Computed values

Q: What does PET-OMAD-S (machine-learned potential) give for akimotoite (MgSiO<sub>3</sub>) (space group R-3)?
A: The Voigt–Reuss–Hill shear modulus is 124.7 GPa, the Young's modulus (Voigt–Reuss–Hill average) is 308.9 GPa, the C<sub>11</sub> is 427.1 GPa, the C<sub>12</sub> is 142.1 GPa, the C<sub>13</sub> is 76.69 GPa and the C<sub>33</sub> is 346.7 GPa.
Experimentally, it has a shear modulus of 132 GPa (ilmenite, 298 K, Voigt-Reuss-Hill average), a C11 of 472 GPa (ilmenite, single crystal), a C12 of 168 GPa (ilmenite structure, 298 K), a C13 of 70 GPa (ilmenite structure, 298 K) and a C33 of 382 GPa (ilmenite, single crystal). Experimentally, MgSiO3 (phase not stated) has a Young's modulus of 90 GPa (ceramic).

Q: What does PET-OMAD-S (machine-learned potential) give for C5 Si3 (space group P-43m)?
A: The Voigt–Reuss–Hill shear modulus is 230.1 GPa, the Young's modulus (Voigt–Reuss–Hill average) is 519.1 GPa, the Γ-point frequency of the computational cell's topmost phonon branch is 910.8 cm⁻¹, the mixing energy relative to Si and C in the Fd-3m structure is 141.0 meV per atom, the Poisson's ratio ν<sub>H</sub> in the Hill approximation is 0.128 and the empirically estimated Vickers hardness is 34.75 GPa.

Task: estimate the PET-OMAD-S (machine-learned potential) result for rock-salt NaCl.
Answer: Voigt–Reuss–Hill shear modulus 15.34 GPa, Young's modulus (Voigt–Reuss–Hill average) 38.25 GPa, C<sub>11</sub> 53.77 GPa, C<sub>12</sub> 10.94 GPa, C<sub>44</sub> 12.23 GPa and Γ-point frequency of the computational cell's topmost phonon branch 181.1 cm⁻¹
Measurements on it find a shear modulus of 14.5 GPa (rock salt, 300 K, Hill average of measured single-crystal elastic constants, Brillouin scattering), a Young's modulus of 40 GPa (polycrystal, hot forged), a C11 of 48.7 GPa (single crystal, 298 K, adiabatic), a C12 of 12.3 GPa (adiabatic) and a C44 of 12.7 GPa (NaCl structure, 298 K, adiabatic).

Task: estimate the PET-MAD-S 1.6 (machine-learned potential) result for Al1 Ir1 Ti1 W1 (space group F-43m).
Answer: Voigt–Reuss–Hill shear modulus 52.44 GPa, Young's modulus (Voigt–Reuss–Hill average) 145.2 GPa, C<sub>11</sub> 239.2 GPa, C<sub>12</sub> 194.2 GPa, C<sub>44</sub> 91.23 GPa and Poisson's ratio ν<sub>H</sub> in the Hill approximation 0.384

Task: estimate the GGA-PBEsol result for zinc-blende AlAs (space group F-43m) (-1% axial strain in the [111] direction).
Answer: Voigt–Reuss–Hill shear modulus 39.90 GPa, Young's modulus (Voigt–Reuss–Hill average) 101.4 GPa, E(ε) − E(0) 0.911 meV per atom, longitudinal stress in uniaxial tension (+) or compression (−) -1.260 GPa and Poisson's ratio ν<sub>H</sub> in the Hill approximation 0.271
Experiment gives unstrained AlAs (F-43m) a shear modulus of 42.4 GPa and a Young's modulus of 116 GPa. Experiment gives unstrained AlAs (zincblende, F-43m) a Poisson's ratio of 0.3.

Task: estimate the PET-OMAD-S (machine-learned potential) result for Hg1 Se1 Sn2 Te2 (space group P-3m1).
Answer: Voigt–Reuss–Hill shear modulus 10.42 GPa, Young's modulus (Voigt–Reuss–Hill average) 29.22 GPa, C<sub>11</sub> 69.74 GPa, C<sub>12</sub> 42.78 GPa, C<sub>13</sub> 40.74 GPa and C<sub>33</sub> 60.84 GPa

Q: What does PET-OMAD-S (machine-learned potential) give for Au1 Ga1 Li2 (space group F-43m)?
A: The Voigt–Reuss–Hill shear modulus is 28.89 GPa, the Young's modulus (Voigt–Reuss–Hill average) is 75.84 GPa, the C<sub>11</sub> is 81.38 GPa, the C<sub>12</sub> is 60.43 GPa, the C<sub>44</sub> is 55.33 GPa and the Poisson's ratio ν<sub>H</sub> in the Hill approximation is 0.312.

Q: What does MACE-MPA-0 (machine-learned potential) give for WGeSi (space group I4mm)?
A: The Voigt–Reuss–Hill shear modulus is 149.7 GPa, the Young's modulus (Voigt–Reuss–Hill average) is 364.1 GPa, the C<sub>11</sub> is 388.1 GPa, the C<sub>12</sub> is 154.4 GPa, the C<sub>13</sub> is 107.2 GPa and the C<sub>33</sub> is 409.3 GPa.

Q: What does GGA-PBEsol give for beta-Li<sub>3</sub>N (space group P6<sub>3</sub>/mmc) (-1.5% axial strain in the [1-100] direction)?
A: The Voigt–Reuss–Hill shear modulus is 49.44 GPa, the Young's modulus (Voigt–Reuss–Hill average) is 120.3 GPa, the E(ε) − E(0) is 0.738 meV per atom, the longitudinal stress in uniaxial tension (+) or compression (−) is -1.902 GPa and the Poisson's ratio ν<sub>H</sub> in the Hill approximation is 0.217.

Task: estimate the PET-OMAD-S (machine-learned potential) result for CuAu-ordered Al<sub>0.5</sub>Ga<sub>0.5</sub>As (space group P-4m2).
Answer: Voigt–Reuss–Hill shear modulus 36.58 GPa, Young's modulus (Voigt–Reuss–Hill average) 92.46 GPa, Poisson's ratio ν<sub>H</sub> in the Hill approximation 0.264, empirically estimated Vickers hardness 5.524 GPa, longitudinal acoustic velocity (polycrystalline average) 5.042 km s⁻¹ and polycrystalline transverse sound velocity 2.857 km s⁻¹

Task: estimate the GGA-PBEsol result for ordered Cd<sub>0.5</sub>Zn<sub>0.5</sub>S (space group R3m).
Answer: Voigt–Reuss–Hill shear modulus 23.74 GPa, Young's modulus (Voigt–Reuss–Hill average) 63.74 GPa, C<sub>11</sub> 102.0 GPa, C<sub>12</sub> 48.47 GPa and C<sub>13</sub> 46.52 GPa

Task: estimate the EAM (force field) result for Al3 Co1 Cu1 (space group P3m1).
Answer: Voigt–Reuss–Hill shear modulus 15.87 GPa, Young's modulus (Voigt–Reuss–Hill average) 44.95 GPa, C<sub>11</sub> 113.4 GPa, C<sub>12</sub> 97.09 GPa, C<sub>13</sub> 64.77 GPa and C<sub>33</sub> 127.8 GPa

Task: estimate the GGA-PBEsol result for H1 N1 Sr2 (space group R-3m) (+2.4% axial strain in the [11-20] direction).
Answer: Voigt–Reuss–Hill shear modulus 30.88 GPa, Young's modulus (Voigt–Reuss–Hill average) 74.42 GPa, E(ε) − E(0) 3.168 meV per atom, longitudinal stress in uniaxial tension (+) or compression (−) 2.237 GPa and Poisson's ratio ν<sub>H</sub> in the Hill approximation 0.205

Q: What does PET-MAD-S 1.6 (machine-learned potential) give for Au1 Cu1 In1 Sn1 (space group P3m1)?
A: The Voigt–Reuss–Hill shear modulus is 18.34 GPa, the Young's modulus (Voigt–Reuss–Hill average) is 51.13 GPa, the C<sub>11</sub> is 93.95 GPa, the C<sub>12</sub> is 79.69 GPa, the C<sub>13</sub> is 59.36 GPa and the C<sub>33</sub> is 142.5 GPa.

Q: What does GGA-PBEsol give for Cd3HgSe4 (space group P-43m)?
A: The Voigt–Reuss–Hill shear modulus is 14.64 GPa, the Young's modulus (Voigt–Reuss–Hill average) is 40.15 GPa, the Γ-point frequency of the computational cell's topmost phonon branch is 182.8 cm⁻¹, the mixing energy relative to HgSe and CdSe in the F-43m structure is 3.702 meV per atom, the Poisson's ratio ν<sub>H</sub> in the Hill approximation is 0.371 and the longitudinal acoustic velocity (polycrystalline average) is 3.384 km s⁻¹.

Q: What does GGA-PBEsol give for cubic BAs (space group F-43m)?
A: The Voigt–Reuss–Hill shear modulus is 127.8 GPa, the Young's modulus (Voigt–Reuss–Hill average) is 294.3 GPa, the C<sub>11</sub> is 276.6 GPa, the C<sub>12</sub> is 72.90 GPa and the C<sub>44</sub> is 148.7 GPa.
In the lab, it shows a shear modulus of 128 GPa (cubic), a Young's modulus of 388 GPa (cubic, single crystal), a C11 of 285 GPa (zinc blende, single crystal, surface acoustic waves and picosecond ultrasonics), a C12 of 76 GPa (single crystal, 295 K, picosecond interferometry) and a C44 of 149 GPa (cubic, single crystal, 298 K).

Task: estimate the PET-OMAD-S (machine-learned potential) result for NaCl-type CaSe (at p = 1 GPa).
Answer: Voigt–Reuss–Hill shear modulus 33.67 GPa, Young's modulus (Voigt–Reuss–Hill average) 83.10 GPa, C<sub>11</sub> 122.5 GPa, C<sub>12</sub> 16.89 GPa, C<sub>44</sub> 24.71 GPa and Poisson's ratio ν<sub>H</sub> in the Hill approximation 0.234

Q: What does GGA-PBE give for c-Si?
A: The Voigt–Reuss–Hill shear modulus is 62.69 GPa, the Young's modulus (Voigt–Reuss–Hill average) is 152.3 GPa, the C<sub>11</sub> is 153.2 GPa, the C<sub>12</sub> is 56.82 GPa and the C<sub>44</sub> is 74.76 GPa.
In experiments on it, the shear modulus is 66.5 GPa, the Young's modulus is 160 GPa (300 K, nominal value), the C11 is 165 GPa (diamond, single crystal), the C12 is 64 GPa (single crystal, 300 K) and the C44 is 79.56 GPa (cubic, single crystal).

Q: What does PET-OMAD-S (machine-learned potential) give for NaLi2Co3O6 (space group C2/m)?
A: The Voigt–Reuss–Hill shear modulus is 94.89 GPa, the Young's modulus (Voigt–Reuss–Hill average) is 236.1 GPa, the Γ-point frequency of the computational cell's topmost phonon branch is 618.7 cm⁻¹, the mixing energy relative to LiCoO<sub>2</sub> and NaCoO<sub>2</sub> in the R-3m structure is 23.61 meV per atom, the Poisson's ratio ν<sub>H</sub> in the Hill approximation is 0.244 and the longitudinal acoustic velocity (polycrystalline average) is 7.436 km s⁻¹.

Task: estimate the GGA-PBEsol result for delafossite AgInO<sub>2</sub>.
Answer: Voigt–Reuss–Hill shear modulus 31.58 GPa, Young's modulus (Voigt–Reuss–Hill average) 87.38 GPa, C<sub>11</sub> 172.7 GPa, C<sub>12</sub> 73.93 GPa and C<sub>13</sub> 90.44 GPa

Task: estimate the rev-vdW-DF2 result for w-BN.
Answer: Voigt–Reuss–Hill shear modulus 384.2 GPa, Young's modulus (Voigt–Reuss–Hill average) 859.0 GPa, C<sub>11</sub> 931.0 GPa, C<sub>12</sub> 131.9 GPa and C<sub>13</sub> 56.52 GPa
As measured, BN (cubic, F-43m) has a shear modulus of 409 GPa (isotropic average). As measured, BN (α, P63/mmc) has a Young's modulus of 33.73 GPa (ceramic, 298 K, hot-pressed, perpendicular to pressing direction).

Q: What does SevenNet-0 (machine-learned potential) give for Al1 C1 Nb1 (space group P4/nmm) (remark: doubtful: the cell is unstable against strain in DFT)?
A: The Voigt–Reuss–Hill shear modulus is 57.39 GPa, the Young's modulus (Voigt–Reuss–Hill average) is 153.6 GPa, the C<sub>11</sub> is 284.4 GPa, the C<sub>12</sub> is 201.1 GPa, the C<sub>13</sub> is 109.7 GPa and the C<sub>33</sub> is 153.6 GPa.

Q: What does PET-OMAD-S (machine-learned potential) give for Cd1 Pb2 S1 Te2 (space group P-3m1)?
A: The Voigt–Reuss–Hill shear modulus is 20.15 GPa, the Young's modulus (Voigt–Reuss–Hill average) is 53.07 GPa, the C<sub>11</sub> is 74.55 GPa, the C<sub>12</sub> is 34.80 GPa, the C<sub>13</sub> is 38.04 GPa and the C<sub>33</sub> is 64.03 GPa.

Q: What does LDA give for ordered BaSe<sub>0.5</sub>S<sub>0.5</sub> (space group P4/mmm)?
A: The Voigt–Reuss–Hill shear modulus is 25.67 GPa, the Young's modulus (Voigt–Reuss–Hill average) is 65.20 GPa, the Γ-point frequency of the computational cell's topmost phonon branch is 153.0 cm⁻¹, the mixing energy relative to BaS and BaSe in the Fm-3m structure is 12.68 meV per atom, the Poisson's ratio ν<sub>H</sub> in the Hill approximation is 0.270 and the longitudinal acoustic velocity (polycrystalline average) is 4.071 km s⁻¹.